Calculated properties

tetragonal C1 Mo2 N1 Zr2 [No. 119] was studied in r²SCAN (remark: without LO-TO splitting), where its highest Γ-point phonon frequency equals 658 cm-1. vacancy-ordered double perovskite Cs2HfCl6 was studied in r2SCAN+rVV10, where its DOS effective mass of electrons mde equals 8.81 m0, its smallest principal value of the conduction-band effective mass tensor equals 2.26 m0, its electron effective mass in the heaviest direction equals 2.26 m0, its splitting between the lowest and next conduction bands at the conduction band minimum equals 0.50 eV, its hole DOS mass equals 8.84 m0 and its mh* along the lightest direction equals 2.45 m0. Within GGA-PBE, ZrVCoAl [F-43m] is found to have a maximum local magnetic moment of 2.21 μB, a net magnetization of 0.57 T and an energy of the lowest non-ferromagnetic order relative to the ferromagnetic state of 90.8 meV per magnetic atom. Within GGA-PBE, a B atom occupying a Ga lattice site in trigonal ordered Ga0.5Al0.5N [No. 156] (site fraction 1/9) is found to have a calculated max. energy gap near EF of 2.811 eV and a calculated energy gap between occupied and unoccupied states of 2.811 eV. Within r²SCAN, monoclinic N21 Si17 [No. 12] is found to have a minimum CB to CB+1 separation ΔE_min around the CBM of 0.01 eV, a minimum splitting between the top two valence bands near the VBM of 0.36 eV, a magnitude of the exchange splitting of the conduction band edge of 0.00 eV and a splitting between the spin-up and spin-down valence band maxima of 0.00 eV. Rb3AuBrF3 [P3m1] was studied in r²SCAN, where its D_calc equals 4.59 g/cm3, its energy relative to the most stable decomposition products equals 85 meV atom⁻¹ and its atomisation energy per atom equals 3.32 eV atom⁻¹. orthorhombic Rh3 Si2 Y2 [No. 55] was studied in r²SCAN, where its volume per atom equals 17.3 Å³ per atom. Within r²SCAN, tetragonal Cr2 O1 Rb1 Se2 [No. 123] is found to have a D_calc of 4.93 g/cm3, an energy relative to the most stable decomposition products of 17 meV atom⁻¹, an atomisation energy per atom of 3.99 eV atom⁻¹ and a D(EF) of 0.44 per eV per atom. Within PBE+D3(BJ), tetragonal Sb2 Se1 [No. 129] is found to have a frequency of the lowest Γ-point optical mode (negative values denote imaginary frequencies) of 11.79 cm-1. Within GGA-PBE, monoclinic B4 Fe1 Mn3 [No. 6] is found to have a ΔHf of -0.47 eV atom⁻¹. Within r2SCAN+rVV10, rhombohedral Rh1 Te4 Y3 [No. 160] is found to have a volume per atom of 30.8 Å³ per atom. Within r2SCAN+rVV10, tetragonal Pb1 Pr1 Rh1 Tl4 [No. 123] is found to have a D_calc of 11.75 g/cm3, an energy relative to the most stable decomposition products of 33 meV atom⁻¹ and a D(EF) of 0.51 per eV per atom. Within GGA-PBEsol, TiNbN2 [P-6m2] is found to have a volume per atom of 10.1 Å³ per atom. 3C-SiC (+1.5% (110) biaxial strain) was studied in LDA, where its volume per atom equals 10.3 Å³ per atom. In the lab, unstrained SiC (F-43m) shows a volume of 10.35 Å³/atom (diffraction). rhombohedral Hg2 O8 Pt3 [No. 166] was studied in r²SCAN, where its calculated band gap Eg equals 1.02 eV. Ba3Ge2C6H3 [R3m] was studied in GGA-PBEsol, where its square-wire resistivity ρ (w = 8 nm, T = 300 K) equals 34.1 μΩ cm. hexagonal close-packed Zn (external pressure of 8 GPa) was studied in GGA-PBEsol, where its near-Fermi-level density of states (DOS, window half-width ≈ 0.2 eV) equals 0.189 states/eV per atom, its GH equals 57.86 GPa, its polycrystalline Young's modulus (Hill) equals 149.7 GPa, its C11 equals 270.8 GPa, its C12 equals 86.93 GPa and its C13 equals 87.45 GPa. Experimentally, Zn (P63/mmc) at ambient pressure has a Young's modulus of 105 GPa (rolled), a C12 of 36.4 GPa (single crystal, 300 K) and a C13 of 53 GPa (single crystal, 300 K). Experimentally, Zn (hcp, P63/mmc) at ambient pressure has a shear modulus of 42 GPa and a C11 of 161 GPa. rhombohedral Al3 Co1 [No. 166] was studied in MACE-MPA-0 (machine-learned potential), where its GH equals 42.01 GPa, its polycrystalline Young's modulus (Hill) equals 110.1 GPa, its C11 equals 141.0 GPa, its C12 equals 75.13 GPa, its C13 equals 58.44 GPa and its C33 equals 215.5 GPa. Within r2SCAN+rVV10, a (001) slab of tetragonal Ga1 Te1 Th1 [No. 129] is found to have an E_surf of 0.57 J/m^2. cubic La2 Mg1 S4 [No. 227] was studied in GGA-PBEsol, where its ε(0) equals 15.0. Within HSE, hexagonal Cs1 La1 O2 [No. 194] is found to have a calculated direct band gap of 4.33 eV. Within GGA-PBEsol, tetragonal ordered In0.25Ga0.25Al0.5N [No. 82] is found to have a frequency of the lowest Γ-point optical mode (negative values denote imaginary frequencies) of 175.2 cm-1, an average lattice thermal conductivity at 300 K of 58.76 W/(m·K), a lattice thermal conductivity κ⊥ (normal to c) at 300 K of 60.45 W/(m·K), a lattice thermal conductivity in the c direction at 300 K of 55.37 W/(m·K) and an average lattice thermal conductivity of the isotopically pure crystal at 300 K of 60.00 W/(m·K). Within PET-OMAD-S (machine-learned potential), cubic In1 Pt3 [No. 221] (using the Ag3In cell parameters) is found to have a compression modulus of 115 GPa. TlI3 [C2/m] was studied in r2SCAN+rVV10 (remark: without LO-TO splitting), where its highest Γ-point phonon frequency equals 124 cm-1. orthorhombic C2 Lu1 Mn1 [No. 62] was studied in r²SCAN, where its volume per atom equals 11.2 Å³ per atom. Within r2SCAN+U, tetragonal Mn1 Ni4 O5 [No. 87] is found to have a magnetic moment of 0.00 μB per atom. defect chalcopyrite HgGa2S4 [I-4] was studied in r2SCAN+D3(BJ), where its electron effective mass m* equals 0.21 m0. tetragonal Cs1 P1 Sr1 [No. 129] was studied in r²SCAN, where its magnetic moment equals 0.00 μB per atom. Zr2Se3S [P-3m1] was studied in r2SCAN+rVV10, where its volume per atom equals 25.0 Å³ per atom. orthorhombic Be1 Cl1 I1 [No. 71] was studied in rev-vdW-DF2, where its volume per atom equals 29.6 Å³ per atom. Within r2SCAN+U+rVV10, orthorhombic Br1 Cl1 Mn1 [No. 18] is found to have a D_calc of 3.86 g/cm3 and an energy relative to the most stable decomposition products of 34 meV atom⁻¹. Within r2SCAN+rVV10, hexagonal C2 Co1 N4 Ni1 [No. 187] is found to have a volume per atom of 9.8 Å³ per atom.